DFT results

| formula | space group | method | remark | result | experimental value |
|---|---|---|---|---|---|
| HfLuLiTe$_4$ | P2/m | DFT (r2SCAN) | - | heat of formation -1.24 eV atom⁻¹ | - |
| zinc blende boron phosphide | F-43m | DFT (PBEsol) | - | ε$_s$ 9.4 | static permittivity = 11 |
| film of TiN 2 nm thick with scandium and sulfur co-segregated at its Σ5(210) grain boundaries | - | PBE with saddles | - | log10 hours to failure 5.47; Cu solution energy 1.08 eV; activation energy for copper migration 0.898 eV; grain boundary energy 0.131 J/m² | - |
| Al$_3$Cu | Pm-3m | DFT (PBE) | - | density of states within about 0.2 eV of the Fermi energy 0.358 states/eV per atom; average band velocity magnitude at E$_F$ 12.26 10⁵ m/s | - |
| LiScIrSn | F-43m | PBEsol with the coupling to phonons | - | Sommerfeld constant γ 8.95 mJ/(mol K²) | - |
| gamma-MgH2 | Pbcn | hybrid DFT (HSE06) | - | computed smallest valence-to-conduction band separation at the same k-point 4.89 eV | - |
| YC6 | Pm-3m | TPSS | without LO-TO splitting | maximum zone-center phonon frequency (no LO-TO splitting) 1492 1/cm | - |
| RbMgSb | P-6m2 | hybrid DFT (HSE06) | - | computed smallest valence-to-conduction band separation at the same k-point 1.44 eV | - |